{"compound": "BiSc3O6", "space_group": "P2_1/c, No. 14", "method": "r2SCAN+rVV10", "volume [Å³/atom]": 12.9}
{"compound": "ordered AgTe0.5S1.5", "space_group": "C2/c, No. 15", "experiment": "AgTe0.5S1.5 (Cc): volume 22.90 Å³/atom (diffraction)", "method": "DFT-r2SCAN", "volume [Å³/atom]": 20.6}
{"compound": "monoclinic titanium(II) oxide", "experiment": "volume 10.80 Å³/atom (diffraction)", "method": "DFT-PBEsol", "volume [Å³/atom]": 10.4}
{"compound": "La12BiCuMg5Pt5O36", "space_group": "P-1, No. 2", "method": "DFT-r2SCAN", "volume [Å³/atom]": 12.7}
{"compound": "Li2InGaSe4", "space_group": "I-4, No. 82", "system": "+1% uniaxial strain along [001]", "method": "rev-vdW-DF2", "volume [Å³/atom]": 25.0}
{"compound": "double perovskite Ba2LuSbO6", "method": "r2SCAN0", "volume [Å³/atom]": 14.4}
{"compound": "Ta4FeSi3", "space_group": "I4/mcm", "method": "DFT-r2SCAN", "volume [Å³/atom]": 14.9}
{"compound": "dilead trioxide (Pb2O3)", "space_group": "P2_1/c, No. 14", "system": "at 16 GPa", "experiment": "Pb2O3 (P21/c) at ambient pressure: volume 15.28 Å³/atom (diffraction)", "method": "DFT-r2SCAN", "volume [Å³/atom]": 13.7}
{"compound": "In3NAs2", "space_group": "P3m1, No. 156", "system": "+2% biaxial strain in the (10-10) plane", "method": "DFT (LDA)", "volume [Å³/atom]": 23.6}
{"compound": "Cu2CdSi0.125Ge0.875S4", "space_group": "Pmn2_1, No. 31", "system": "random substitutional alloy", "method": "DFT-r2SCAN", "volume [Å³/atom]": 19.7}
{"compound": "BaGa4O7", "space_group": "Pmn2_1, No. 31", "method": "DFT-r2SCAN", "volume [Å³/atom]": 14.3}
{"compound": "Li4PoO4", "space_group": "Cmcm, No. 63", "method": "DFT-r2SCAN", "volume [Å³/atom]": 11.2}
{"compound": "VRu3", "space_group": "Pm-3m, No. 221", "method": "DFT-PBEsol", "volume [Å³/atom]": 13.3}
{"compound": "Lu3ScO6", "space_group": "R-3, No. 148", "method": "DFT-r2SCAN", "volume [Å³/atom]": 13.1}
{"compound": "ordered Sn0.8Si0.2", "space_group": "P3, No. 143", "method": "DFT-r2SCAN", "volume [Å³/atom]": 31.9}
{"compound": "Ag2SbGaTe4", "space_group": "C2, No. 5", "method": "DFT-PBEsol", "volume [Å³/atom]": 32.9}